First-principles data

trigonal WTeSe in No. 164
functional: r2SCAN+rVV10
volume: 23.1 Å³/atom

HfTa3Cr8 in P-4m2
functional: r2SCAN-L
volume: 13.8 Å³/atom

rhombohedral La2Rh in No. 166, -2.4% biaxial strain in the (0001) plane
functional: PET-MAD-S 1.6 (machine-learned potential)
volume: 31.0 Å³/atom

Y2Rh12P7 in P-3
functional: DFT (r2SCAN)
volume: 14.4 Å³/atom

V2Pt3 in Immm
functional: DFT (r2SCAN)
volume: 14.5 Å³/atom

FeGeO3 clinopyroxene in C2/c
functional: hybrid DFT (HSE06)
volume: 11.5 Å³/atom
experiment: volume 11.40 Å³/atom (diffraction)

LaPtAu2 in C2/c, at 4.5 GPa
functional: DFT (r2SCAN)
volume: 20.9 Å³/atom

hexagonal ErHAt2 in No. 194
functional: rVV10
volume: 28.5 Å³/atom

orthorhombic K2CaTe2 in No. 72
functional: DFT-PBEsol
volume: 41.7 Å³/atom

3C-carborundum
functional: GAM
volume: 10.2 Å³/atom
experiment: volume 10.35 Å³/atom (diffraction)

cubic NbCo4Pt in No. 216
functional: DFT (r2SCAN)
remark: doubtful
volume: 12.6 Å³/atom

monoclinic bismuth triselenide in No. 11, -1.5% biaxial strain in the (100) plane
functional: PET-MAD-S 1.6 (machine-learned potential)
volume: 31.4 Å³/atom
experiment: unstrained Bi2Se3 (R-3m): volume 28.38 Å³/atom (diffraction)

FrCuBr3 in I4/mmm
functional: r2SCAN+rVV10
volume: 30.4 Å³/atom

triclinic Zn2SnGeP4 in No. 1
functional: hybrid DFT (HSE06)
volume: 21.4 Å³/atom

hexagonal Mg2Ni3Zn in No. 194
functional: DFT (r2SCAN)
volume: 13.4 Å³/atom

K2SrCdNiS4 in Cm
functional: DFT-PBEsol
volume: 25.3 Å³/atom

rock-salt cadmium(II) selenide, +1.2% biaxial strain in the (110) plane
functional: DFT-PBEsol
volume: 22.6 Å³/atom
experiment: unstrained CdSe (P63mc): volume 28.05 Å³/atom (diffraction)

corundum vanadium trioxide
functional: hybrid DFT (HSE06)
remark: doubtful: it relaxed to a cell whose proportions differ from the given one's by over 8%
volume: 10.1 Å³/atom
experiment: volume 9.86 Å³/atom (diffraction)

monoclinic CrVSe3 in No. 11
functional: DFT (r2SCAN)
volume: 20.3 Å³/atom

tetragonal TaNiGe2 in No. 123
functional: HISS
volume: 14.3 Å³/atom

monoclinic Y2TiMoCSi2 in No. 8
functional: r2SCAN+rVV10
volume: 17.8 Å³/atom

tetragonal CdHgS2 in No. 122, +1.5% biaxial strain in the (100) plane
functional: r2SCAN-L
volume: 26.3 Å³/atom

rhombohedral sodium hexafluoroniobate(V) in No. 148
functional: DFT (r2SCAN)
volume: 17.4 Å³/atom

tetragonal La3FeSb in No. 99
functional: N12
volume: 27.4 Å³/atom